First-principles data

At the r²SCAN level, Sr2YTaO6 (strontium yttrium tantalate) in C2/m, #12 shows a mean Bader basin volume (Sr) of 16.8 Å³, a mean Bader basin volume (Y) of 11.9 Å³, a mean Bader basin volume (Ta) of 8.9 Å³ and a mean Bader basin volume (O) of 14.5 Å³.

At the GAM level, CrBr2Cl in P1, #1 shows a largest spin moment on one atom of 3.194 μB.

At the GGA-PBEsol level, NiRuF6 in P312, #149 (ε = -3% along [1-100], all other strain components zero) shows a net moment of 0.50 μB/atom.

At the GGA-PBEsol level, indium orthovanadate-V ((100) plane strained biaxially by +1.5%, remaining dimensions unchanged) shows a lowest optical phonon at the zone centre (negative if imaginary) of 77.56 cm⁻¹, a mean electronic relative permittivity of 6.989 and a long-wavelength refractive index (mean over directions) of 2.644.

According to r²SCAN, Mg2Nb2O7 in C2/m has a gap slope with pressure of -19.1 meV/GPa, a calculated gap slope with log volume of 2.03 eV, a calculated least direct gap slope with log volume of 1.42 eV and a hydrostatic bulk modulus of 106 GPa.

According to r2SCAN+U+rVV10, Fe2AlCl8 in C2/m, #12 has an energy of formation of -1.23 eV/atom.

When Ta (P-421m) is measured, the volume is 18.44 Å³/atom (295 K, diffraction). At the r²SCAN level, Ta in R-3m shows a volume of 18.6 Å³/atom.

At the AMSET without the carriers' screening of phonons (r2SCAN's bands fitted to HSE06's, with spin-orbit coupling) level, Na2SO3 (disodium sulfite) in P-3, #147 shows a share of polar phonons in the pure crystal's scattering of electrons at 600 K of 99 %, a ratio of the best axis's peak power factor with electrons at 600 K by AMSET to the worst axis's at that doping of 1.1, a peak power factor with electrons at 600 K by AMSET along the best axis of 1.7 μW/(cm K²), a conductivity with 10¹⁹ electrons per cm³ at 600 K by AMSET of 2 S/cm and a mobility with 10¹⁹ electrons per cm³ at 600 K by AMSET of 1 cm²/(V s).

At the r2SCAN+rVV10 level, Pm-3m LaCd(110) on Pm-3n Cr3Si(110) shows a work of separation of 3.13 J/m², a shortest distance across of 2.42 Å and a contact potential of -0.840 eV.

At the r²SCAN level, MnAu4In in P4/mmm shows an electrons per atom (filled shells, In 5p) of 2.3 and a band centre from the Fermi level (filled shells, In 5p) of -4.43 eV.

According to r²SCAN, a random substitutional alloy of W0.238Mo0.762Si2 in I4/mmm, #139 has a volume of 13.4 Å³/atom.

According to PBEsol+DMFT, Mn2GeBr6 in P-31m, #162 (ordered P-31m structure with 67% unlike-atom pairs) has a largest lasting moment of a d shell in the paramagnet of 4.869 μB and a largest instantaneous moment of a d shell of 4.882 μB.